Calculated properties

Compound & Symmetry & Case & Method & Remark & Result & experiment \\
\hline
In$_{2}$NP & P3m1 & - & BEEF-vdW & - & lowest optical phonon at the zone centre (negative if imaginary) 33.75 cm⁻¹ & - \\
Mn$_{3}$Ru$_{2}$CoAs$_{3}$ & Amm2 & - & MACE-MPA-0 (machine-learned potential) & - & lowest optical phonon at the zone centre (negative if imaginary) 93.99 cm⁻¹ & - \\
NaLiTb$_{2}$Se$_{4}$ & Imma & - & DFT-r2SCAN & - & volume 24.6 Å³/atom & - \\
Ba$_{2}$CaUO$_{6}$ & Fm-3m & - & DFT-HSE06 & - & density 6.582 g/cm³; mean distance to the nearest neighbour 2.284 Å; lattice constant a 8.683 Å; mean distance from the Ca site to its 6 nearest neighbours 2.283 Å & - \\
TiNi/AlGaN$_{2}$(0001) contact & - & - & DFT-r2SCAN & - & interface energy -1.07 J/m² & - \\
BaNb4O6 & P4/mmm & - & DFT-r2SCAN & - & mean linear thermal expansion at 300 K 6.6 ppm/K; mean linear thermal expansion from 300 to 1000 K 7.7 ppm/K; fully quasi harmonic thermal expansion at 300 K 6.9 ppm/K; mean Gruneisen parameter at 300 K 1.52; thermal pressure at 300 K 3.9 MPa/K; zero point swelling 0.56 % of volume & - \\
Sr2Pd3BiSb4 & P-4m2 & - & r2SCAN+rVV10 & - & plasma frequency 2.79 eV; rms Fermi velocity 4.28 ×10⁵ m/s; resistivity times mean free path 30.9 ×10⁻¹⁶ Ω m²; lowest plasma frequency 1.80 eV; highest plasma frequency 3.17 eV; resistivity times mean free path along best axis 25.5 ×10⁻¹⁶ Ω m² & - \\
CaCu$_{2}$SiS$_{4}$ & I-42m & - & DFT-r2SCAN & - & electronic permittivity 6.14; ionic permittivity 3.73; refractive index 2.48; birefringence 0.095; reflectance below the gap 0.181; electronic polarisability 23.6 Å³ per formula unit & - \\
Nb$_{5}$O$_{12}$F & Pmma & - & DFT-r2SCAN & - & energy above hull 24 meV/atom; cohesive energy 6.64 eV/atom; density 5.15 g/cm³ & Nb5O12F (orthorhombic): density = 5.09 g/cm³ (calculated from X-ray cell) \\
Sc$_{5}$Si$_{3}$(10-10) [P6$_{3}$/mcm]/NdSF(001) [P4/nmm] junction & - & - & r2SCAN+rVV10 & this method failed a lab check: work of separation & work of separation 1.58 J/m² & - \\
AgHg$_{2}$GaS$_{4}$ & I-42m & gallium vacancy (V$_{Ga}$), Δμ at the growth limit of lowest defect ΔH$_{f}$ & r2SCAN with HSE06 band edges & further charges may be stable & formation energy with Fermi level at valence band top (charge -3) 4.92 eV & - \\
CsErZnSe$_{3}$ & Cmcm & erbium vacancy (V$_{Er}$), Δμ at the growth limit of lowest defect ΔH$_{f}$ & r2SCAN+rVV10 with HSE06 band edges & further charges may be stable & formation energy with Fermi level in mid gap 1.07 eV & - \\
Sr$_{4}$Pd$_{2}$In$_{3}$ & C2/m & - & DFT-r2SCAN & - & elastic constant (C44) 23.5 GPa; elastic constant (C55) 12.2 GPa; elastic constant (C66) 27.0 GPa; elastic constant (C15) -2.1 GPa; elastic constant (C25) -3.8 GPa; elastic constant (C35) 3.5 GPa & - \\
LaRh$_{3}$Sn$_{2}$ & P6mm & - & DFT-r2SCAN & - & electrons per atom (filled shells, La 5d) 2.0; band centre from the Fermi level (filled shells, La 5d) -2.81 eV; electrons per atom (filled shells, La 4f) 0.2; band centre from the Fermi level (filled shells, La 4f) -2.03 eV; electrons per atom (filled shells, Rh 4d) 8.4; band centre from the Fermi level (filled shells, Rh 4d) -2.48 eV & - \\
monoclinic HfO$_{2}$ & - & hydrogen–sulfur complex (H$_{i}$–S$_{O}$) & PBE0 & S_O–H_i(+7) is lower with its parts further apart; S_O–H_i(+7) may not be converged; the host may rearrange around S_O(+6); S_O(+6) may not be converged; a level of S_O–H_i may be missing & binding energy (positive if they attract) (S_O(+6) + H_i(+1) → S_O–H_i(+7)) -0.93 eV & - \\
Lu$_{6}$WO$_{12}$ & R-3 & hydrogen interstitial (H$_{i}$) & r2SCAN with HSE06 band edges & - & unpaired electrons (charge +1) 0.00; unpaired electrons (charge 0) 1; unpaired electrons (charge -1) 0.00 & - \\
Y2MgSe4 & Fd-3m & interstitial Y & DFT-HSE06 & further charges may be stable & transition level above valence band (+3/+2) 1.67 eV; transition level below conduction band (+3/+2) 0.50 eV; transition level above valence band (+2/+1) 2.11 eV; transition level below conduction band (+2/+1) 0.05 eV; transition level above valence band (+1/0) 2.13 eV; transition level below conduction band (+1/0) 0.04 eV & - \\
V$_{6}$GaSn & Pm-3 & - & DFT-r2SCAN & - & sizes of spin moments (with spin-orbit coupling, V) 1.34 μB & - \\
CsBeF$_{3}$ & Pnma & - & DFT-r2SCAN & - & strongest infrared line 919 cm-1; strongest infrared line's intensity 503 km/mol; total infrared intensity 1610 km/mol; highest polar longitudinal frequency 994 cm-1 & - \\
LiFe(SeO$_{3}$)$_{2}$ & I-42d & - & r2SCAN+U & - & log moment slope with log volume -0.01; hydrostatic bulk modulus 44.5 GPa & - \\
Tl$_{2}$TeI$_{6}$ & P2$_{1}$/c & - & rVV10 & - & theoretical least direct gap 1.38 eV & optical gap = 1.47 eV (optical) \\
Ba$_{3}$Nb$_{0.5}$As$_{1.5}$O$_{8}$ & R-3m & substitutionally disordered alloy & DFT-HSE06 & - & theoretical band gap 6.31 eV & - \\
CuScSeS & C2/m & - & DFT-r2SCAN & - & rms displacement along one axis at 298 K (Cu) 0.113 Å; rms displacement along one axis at 298 K (Sc) 0.090 Å; rms displacement along one axis at 298 K (Se) 0.086 Å; rms displacement along one axis at 298 K (S) 0.086 Å & - \\
Ag$_{2}$W$_{2}$O$_{7}$ & P-1 & - & GW (G0W0 from r2SCAN) & - & quasiparticle weight at valence top 0.74; quasiparticle weight at conduction bottom 0.79 & - \\